First-principles data

| Formula | Space group | Case | Method | Remark | Result | measured |
|---|---|---|---|---|---|---|
| PbHfS₃ | R3̄ | +0.75% shear strain between [11-20] and [0001] | HSE06 | - | mean nearest-neighbour distance 2.578 angstrom; shortest center-to-vertex distance in the S coordination polyhedron 2.512 angstrom; longest center-to-vertex distance in the S coordination polyhedron 2.572 angstrom | - |
| LaFeSn₂ | P1̄ | - | r²SCAN | - | density of electronic states at ε_F 0.38 per eV per atom | - |
| Na₂SiH₆ | Fm3̄m | - | HSE06 | - | calculated bandgap 2.53 eV | - |
| NaAgS₂O₃·H₂O | Pc | - | r²SCAN | - | hull distance 47 meV per atom; cohesive energy per atom 3.76 eV atom⁻¹; theoretical density 3.19 g/cm^3 | - |
| LaOs₄Sb₁₂ | Im3̄ | - | SCAN | - | compressional wave velocity v_p 4.52 km/s; v_T 2.54 km/s; Debye temperature θ_D 290 K | Debye temperature 270 K (single crystal, calorimetric, relaxation calorimetry) |
| CaPd₈Al₄ | I4/mmm | - | r²SCAN | - | imaginary part of the dielectric constant due to interband transitions at 0.5 eV 93; imaginary part of the dielectric constant due to interband transitions at 0.75 eV 54; imaginary part of the dielectric constant due to interband transitions at 1 eV 38; imaginary part of the dielectric constant due to interband transitions at 1.25 eV 29; imaginary part of the dielectric constant due to interband transitions at 1.5 eV 22; imaginary part of the dielectric constant due to interband transitions at 2 eV 13 | - |
| Ba₆Ni₂₅S₂₇ | Pm3̄m | - | r²SCAN | - | Ba 5d PDOS at E_F (states/eV/Ba atom) 0.11; Ni 3d PDOS at E_F (states/eV/Ni atom) 1.06; S 3p PDOS at E_F (states/eV/S atom) 0.47 | - |
| MgRuGa | Pmmm | - | vdW-DF-C09 | - | density of states within about 0.2 eV of the Fermi energy 0.596 states/eV per atom; Fermi velocity averaged over the Fermi surface 4.499 10⁵ m/s; G_VRH 52.28 GPa; isotropic Young's modulus in the Voigt–Reuss–Hill (VRH) scheme 134.8 GPa; ν_H 0.289; polycrystalline longitudinal sound velocity 5.444 km/s | - |
| ScNi₂Si₂ | I4/mmm | - | r²SCAN | - | B_0 155 GPa | - |
| silicon carbide | - | N diffusing interstitially, 3C, 1+ charge state, unpaired electrons: 2 | RPA+ on r2SCAN's orbitals | If the spin changes on the way, to 0 unpaired electrons, the barrier in r2SCAN could be as low as 1.42 eV; If the spin changes on the way, to 0 unpaired electrons, the barrier in HSE06 could be as low as 1.19 eV; this method missed its lab check | 3D migration barrier 2.68 eV | - |
| zinc orthotitanate | P4₃22 | inner-shell 2p3/2 electrons of Zn atoms | HSE06 | - | E_B measured from E_VBM 1016.13 eV | - |
| BaPdSnSb | Cmcm | - | r2SCAN+rVV10 | - | Sb quadrupolar coupling constant C_Q (absolute value) 413 MHz; frequency of the uppermost Sb NQR line 114 MHz | - |
| BaSrAg₂Te₂F₂ | P4mm | - | r²SCAN | signs depend on the cell's orientation | linear electro-optic coefficient r13 1.44 pm/V; linear electro-optic coefficient r33 -0.50 pm/V; linear electro-optic coefficient r51 0.19 pm/V | - |
| NiAu₇ | Fm3̄m | - | r²SCAN | - | NN Au–Au separation 2.87 angstrom; minimum nickel–gold bond distance d_min 2.87 angstrom | - |
| Cs₂Lu₇CCl₁₈ | R3̄ | - | r2SCAN+rVV10 | - | ⟨q_Bader⟩(Cs) 0.89 e; ⟨q_Bader⟩(Lu) 2.01 e; ⟨q_Bader⟩(C) -2.38 e; ⟨q_Bader⟩(Cl) -0.75 e | - |
| Ba₃SrNi₂Sb₂O₁₂ | P4̄m2 | on the lattice of Ba3SrNi2Bi2O12 | r²SCAN | - | real part of the complex refractive index at 589 nm 1.790; k (589 nm) 0.314; real part of the complex refractive index at 193 nm 1.954; k (193 nm) 0.229 | - |
| Sm₃Ru₂Ge₄ | C2/m | - | r²SCAN | - | intraband plasma frequency Ω_p 2.8 eV; root-mean-square Fermi velocity 0.38 ×10⁶ m/s; spin-summed Fermi-level DOS 0.41 per eV per atom; EPC constant λ 0.42; transport electron-phonon coupling constant 0.44; phonon energy at which the cumulative transport electron-phonon coupling reaches half its total 13 meV | - |
| Ag3TaTe4 | P-43m | - | HSE06 with spin–orbit coupling | - | intrinsic Seebeck coefficient at 900 K 522 μV/K | - |
| AlSiCN | Pmc21 | - | r²SCAN | - | atomic volume 10.4 Å^3/atom | - |
| AlAsS₃Se | P1 | - | GGA-PBEsol | - | B_0 20 GPa | - |
| K₃Sr₂PaO₆ | C2/m | - | r²SCAN | - | K 3p PDOS per atom integrated over occupied states 6.0; normalized first moment of the occupied K 3p projected density of states about the VBM -12.34 eV; Pa 6d PDOS per atom integrated over occupied states 1.7; normalized first moment of the occupied Pa 6d projected density of states about the VBM -2.01 eV; Pa 5f PDOS per atom integrated over occupied states 1.5; normalized first moment of the occupied Pa 5f projected density of states about the VBM -0.91 eV | - |
| double perovskite Ba₂ScTaO₆ | - | - | SCAN | - | calculated min. direct gap 3.616 eV | band gap 4.66 eV (powder, diffuse reflectance) |
| Hg₂CdSe₂S | Cmc2₁ | - | r2SCAN+rVV10 | - | B_0 56 GPa | - |
| Zr₄Mn₇Ge₆ | Im3̄m | - | r²SCAN | - | imaginary part of the dielectric constant due to interband transitions at 3 eV 15; imaginary part of the dielectric constant due to interband transitions at 5 eV 12 | - |
| BaAgF₅ | P1̄ | conduction electrons | r2SCAN with spin–orbit coupling | The undoped crystal's own electrons and holes change the coefficient by 10 μV/K or more up to 10¹⁹ per cm³ at 900 K, and the second set's often at heavier doping and lower temperature too. Those values hang on the gap, and on giving electrons and holes the same relaxation time. r2SCAN usually makes a gap too narrow. HSE06 gives these bands a gap of 2.98 eV; The electrons are so heavy that they may hop rather than move in bands, which the calculation assumes | S (600 K, doping 1e+18 cm⁻³) -825 μV/K; S (600 K, doping 1e+19 cm⁻³) -626 μV/K; S (600 K, doping 1e+20 cm⁻³) -428 μV/K; S (600 K, doping 1e+21 cm⁻³) -227 μV/K | - |
| Pb₆S₅Te | P2/m | - | GGA-PBEsol | - | lowest optical phonon frequency at Γ (imaginary shown as negative) 15.94 1/cm | - |
| monoclinic hafnia | - | interstitial Cu atom | r2SCAN with HSE06 band edges | further charges may be stable | N_unpaired (q = +3) 0.00; N_unpaired (q = +2) 1; N_unpaired (q = +1) 0.00; N_unpaired (q = -1) 0.00 | - |
| junction between Zn₀.₅₆₂₅Cd₀.₄₃₇₅Se and MgSe, (001) orientation, at the in-plane lattice constant of Zn₀.₆₂₅Cd₀.₃₇₅Se | - | - | HSE06 with spin–orbit coupling | - | barrier height for electrons going from Zn₀.₅₆₂₅Cd₀.₄₃₇₅Se to MgSe 0.881 eV; barrier height for holes going from Zn₀.₅₆₂₅Cd₀.₄₃₇₅Se to MgSe 0.858 eV; calculated bandgap of Zn₀.₅₆₂₅Cd₀.₄₃₇₅Se 1.80 eV; calculated bandgap of MgSe 3.54 eV | - |
| cadmium orthogermanate | I4/mmm | - | HSE06+BSE | - | median energy of optical excitations 7.821 eV | - |
| LaBi2O4Cl | P4/mmm | +0.5% biaxial strain in the (001) plane | HSE06 | - | calculated min. direct gap 2.660 eV; harmonic average of the effective mass of holes over crystal directions 0.959 m0; median energy of optical excitations 7.438 eV | unstrained LaBi2O4Cl (P21/c): band gap 2.79 eV (powder, optical absorption edge) |
| wurtz-stannite MgCu₂SiS₄ | - | - | GGA-PBEsol | without LO-TO splitting | highest-frequency Γ mode without LO–TO splitting 511 1/cm | - |
| Li₇TaO₆ | R3 | - | HSE06 | - | calculated E_g (direct) 6.36 eV; calculated SOC-corrected band gap 6.09 eV; calculated smallest direct gap including spin–orbit coupling (SOC) 6.30 eV | - |